Formula, Symmetry, System, Method, Remark, Result, observed
BaMoO4, Pnma, -, DFT (r2SCAN), -, density ρ 4.82 g/cm^3, "BaMoO4 (scheelite, I41/a): density = 4.87 g/cm³ (X-ray density, X-ray diffraction)"
Cs2SrCo3F12, "C2/m, monoclinic", -, r2SCAN+U, -, ΔHf -2.79 eV/atom, -
ThP2, "Pnma, orthorhombic", -, DFT (r2SCAN), -, worst-axis resistivity scaling figure of merit ρ0 × λ 278 ×10⁻¹⁶ Ω m², -
Rb5RhSeO2, "P4/mmm, tetragonal", -, DFT (r2SCAN), -, GH 10.75 GPa; E_VRH 27.91 GPa; elastic constant C11 41.97 GPa; elastic constant C12 7.36 GPa; elastic constant C13 13.62 GPa; elastic constant C33 58.95 GPa, -
LiNiBi2, "P-3m1, trigonal", -, DFT (r2SCAN), -, mean energy for a set of vacant lattice sites 0.92 eV, -
melt-quenched amorphous Si32.3Zr7.6O21.1N39.1, -, -, r2SCAN+rVV10, a learned potential made the glass, high-frequency dielectric constant ε∞ 3.98; relative permittivity εr (static) 9.68, -
CaMg2Pd2As2, "R-3m, rhombohedral", -, DFT (r2SCAN), -, worst-axis resistivity scaling figure of merit ρ0 × λ 30.1 ×10⁻¹⁶ Ω m², -
Ca2Pd4GaAl3, "P-4m2, tetragonal", -, DFT (r2SCAN), -, absorptive part of the interband relative permittivity at 0.5 eV 100; absorptive part of the interband relative permittivity at 0.75 eV 70; absorptive part of the interband relative permittivity at 1 eV 42; absorptive part of the interband relative permittivity at 1.25 eV 20; absorptive part of the interband relative permittivity at 1.5 eV 16; absorptive part of the interband relative permittivity at 2 eV 9.4, -
Ga2Al3As3Sb2, "Imm2, orthorhombic", "neutral Al on the Ga site (Al_Ga) (next to 4 As), 30-atom simulation cell", DFT (r2SCAN), -, average nearest-neighbor outward relaxation at the defect site -0.003 Å; maximum change in position of a host atom 0.005 Å, -
BiS2, "C2/m, monoclinic", "S-site O (O_S), most favourable growth environment for this defect, position 4i, (x, y, z) = (0.16, 0, 0.84)", r2SCAN+rVV10 with HSE06 band edges, -, ΔHf (EF = E_VBM + Eg/2) 0.86 eV, -
MgNiVO(PO4)2, Pnma, -, r2SCAN+U, -, Ni 3d PDOS per atom integrated over occupied states 8.2; occupied Ni 3d band centre relative to the VBM -3.13 eV; V 3d PDOS per atom integrated over occupied states 2.9; occupied V 3d band centre relative to the VBM -3.42 eV; P 3p PDOS per atom integrated over occupied states 1.0; occupied P 3p band centre relative to the VBM -6.33 eV, -
LiMnO(AsO4), "P-1, triclinic", -, r2SCAN+U, -, mean atomic volume 10.3 Å^3/atom, -
Sr3(BO3)P, "P63/mmc, hexagonal", hole transport, HSE06 + spin-orbit coupling, -, Seebeck coefficient S at T = 600 K and doping concentration 1e+18 cm⁻³ 735 uV/K; Seebeck coefficient S at T = 600 K and doping concentration 1e+19 cm⁻³ 536 uV/K; Seebeck coefficient S at T = 600 K and doping concentration 1e+20 cm⁻³ 337 uV/K; Seebeck coefficient S at T = 600 K and doping concentration 1e+21 cm⁻³ 134 uV/K, -
CsSe2IO8, "C2/m, monoclinic", -, r2SCAN shifted to the HSE06 gap, -, threshold energy for direct absorption of 1 per micrometer 3.75 eV; theoretical offset of the absorption onset above the band gap 0.20 eV; threshold energy for direct absorption of 10 per micrometer 4.78 eV; coefficient of direct absorption for 589 nm light 0.00 per μm; maximum theoretical PV efficiency for a 0.5-micrometer-thick absorber (direct absorption only) 0.3 %, -
LuCuAl, "P-62m, hexagonal", -, DFT (r2SCAN), -, elastic modulus c11 152 GPa; elastic modulus c12 59.1 GPa; elastic modulus c13 83.6 GPa; elastic modulus c33 121 GPa; elastic modulus c44 79.8 GPa, -
BaTm2ZnO5, "Pnma, orthorhombic", -, DFT (r2SCAN), -, mean atomic volume 13.3 Å^3/atom, volume = 13.57 Å³/atom (diffraction)
Y2CTe, R-3m, -, DFT (r2SCAN), -, ⟨q_Bader⟩(Y) 1.82 e; ⟨q_Bader⟩(C) -2.31 e; ⟨q_Bader⟩(Te) -1.33 e, -
La2VTe5, P1, -, r2SCAN+rVV10, -, max. atomic moment 2.31 Bohr magnetons; magnetization 0.00 T; magnitude of the spin polarization at the Fermi level 0.00 %; min(E_non-FM) − EFM -20 meV per magnetic atom, -
AgSb, "P-1, triclinic", -, DFT (r2SCAN), -, CIELAB lightness L* 81; CIE a* -1; yellowness (b*) -1; C*ab 2, -
SrWNiP2, "I-4m2, tetragonal", -, DFT (r2SCAN), -, elastic modulus c11 184 GPa; elastic modulus c12 71.0 GPa; elastic modulus c13 54.6 GPa; elastic modulus c33 108 GPa; elastic modulus c44 24.6 GPa; elastic modulus c66 75.6 GPa, -
CuIn2, I41/acd, "neutral Cu vacancy, 24-atom cell, In-rich", r2SCAN+SOC, doubtful: it includes the strain energy of another functional's geometry, energy of formation 0.19 eV, -
L21 Co2TiSn, -, (331) slab, DFT (r2SCAN), -, vacuum work function 3.87 eV, -
PdAu4Ag3, "I4/mmm, tetragonal", "(100) slab, 6.1 Å thick film", hybrid DFT (HSE06), -, theoretical E_gap 0.00 eV, -
orthorhombic ZnGeN2, "Pna21, orthorhombic", "N on the Zn site (N_Zn), chemical potential limit: equilibrium with host decomposition phases", r2SCAN with HSE06 band edges, -, ΔHf (EF = E_VBM + Eg/2) 7.74 eV, -